Computed values

Within r2SCAN, famatinite (Cu3SbS4) is found to have a mean linear thermal expansion (1000 K) of 13.6 ppm/K and a mean linear thermal expansion (1300 K) of 13.9 ppm/K. Within r2SCAN, HfCa2O4 (Pbam) is found to have a mean linear thermal expansion (1000 K) of 11.6 ppm/K and a mean linear thermal expansion (1300 K) of 11.7 ppm/K. Within r2SCAN, ScAlO3 perovskite (Pnma) is found to have a mean linear thermal expansion (100 K) of 1.9 ppm/K, a mean linear thermal expansion (200 K) of 5.2 ppm/K, a mean linear thermal expansion (300 K) of 7.2 ppm/K, a mean linear thermal expansion (400 K) of 8.2 ppm/K, a mean linear thermal expansion (500 K) of 8.8 ppm/K and a mean linear thermal expansion (700 K) of 9.4 ppm/K. Measurements on it find a linear thermal expansion coefficient of 9 10⁻⁶/K (283 to 1373 K, high-temperature X-ray powder diffraction). GaIn3Sb4 (P-43m) was studied in r2SCAN+rVV10, where its mean linear thermal expansion (1000 K) equals 6.2 ppm/K and its mean linear thermal expansion (1300 K) equals 6.2 ppm/K.